{"formula": "Gd2(C2O4)(HPO3)2·4H2O", "sg": "#2", "xc": "r²SCAN", "elastic constant (C11) [GPa]": 113, "elastic constant (C12) [GPa]": 26.2, "elastic constant (C13) [GPa]": 26.6, "elastic constant (C22) [GPa]": 118, "elastic constant (C23) [GPa]": 30.1, "elastic constant (C33) [GPa]": 67.3}
{"formula": "Se", "sg": "R-3m", "case": "at 8 GPa", "xc": "BLYP+D3(BJ)", "volume [Å³/atom]": 22, "experimental value": "Se (P21/c) at ambient pressure: volume 29.81 Å³/atom (299 K, diffraction)"}
{"formula": "K2Y2TeS6", "sg": "C2/m", "xc": "r2SCAN+rVV10 shifted to the HSE06 gap", "refractive index at long wavelengths": 2.48, "electronic permittivity": 6.17, "refractive index at 589 nm": 2.74, "birefringence at long wavelengths": 0.251, "birefringence at 589 nm": 0.370, "Abbe number": 6.4}
{"formula": "Ag3TaSe2S2", "sg": "#35", "xc": "r2SCAN+rVV10 shifted to the HSE06 gap", "refractive index at 589 nm (along a)": 2.53, "refractive index at 589 nm (along b)": 2.51, "refractive index at 589 nm (along c)": 2.51}
{"formula": "RbNaMg2P2", "sg": "#99", "xc": "BEEF-vdW", "lowest optical phonon at the zone centre (negative if imaginary) [cm⁻¹]": 46.28}
{"formula": "CaAu6Zn4", "sg": "#187", "xc": "r²SCAN", "energy of formation [eV/atom]": -0.4}
{"formula": "Ba2PdZn6", "sg": "#164", "xc": "r²SCAN", "states at the Fermi level [per eV per atom]": 0.54}
{"formula": "Nb3CrC2N2", "sg": "#156", "case": "ferromagnetically ordered", "xc": "GGA-PBEsol", "volume [Å³/atom]": 10}
{"formula": "CuInSeS", "sg": "#9", "case": "F(S), in the growth regime where the defect forms most readily", "xc": "r2SCAN with HSE06 band edges", "formation energy with Fermi level at valence band top (charge +1) [eV]": 0.48, "formation energy with Fermi level at valence band top (charge 0) [eV]": 1.47, "formation energy with Fermi level at valence band top (charge -1) [eV]": 2.61}
{"formula": "LaY2Ni3In3", "sg": "Amm2", "xc": "r²SCAN", "energy of formation [eV/atom]": -0.5}
{"formula": "Rb2HfBr4F2", "sg": "#12", "xc": "r2SCAN+rVV10 shifted to the HSE06 gap", "refractive index at long wavelengths": 1.76, "electronic permittivity": 3.10, "refractive index at 589 nm": 1.80, "birefringence at long wavelengths": 0.142, "birefringence at 589 nm": 0.164, "Abbe number": 31}
{"formula": "Ag4ZnAl2", "sg": "#166", "xc": "r²SCAN", "bulk modulus [GPa]": 93}